Mg3HgS2Br4 (C2/m)
functional: a hybrid's calculation of manganese's light (HSE06 ΔSCF on r2SCAN+U's structure, scaled to measurement)
Mn²⁺ photoluminescence (PL) energy: 1.64 eV

clinopyroxene CaMgGe₂O₆
functional: a hybrid's calculation of manganese's light (HSE06 ΔSCF on r2SCAN+U's structure, scaled to measurement)
Mn²⁺ photoluminescence (PL) energy: 1.87 eV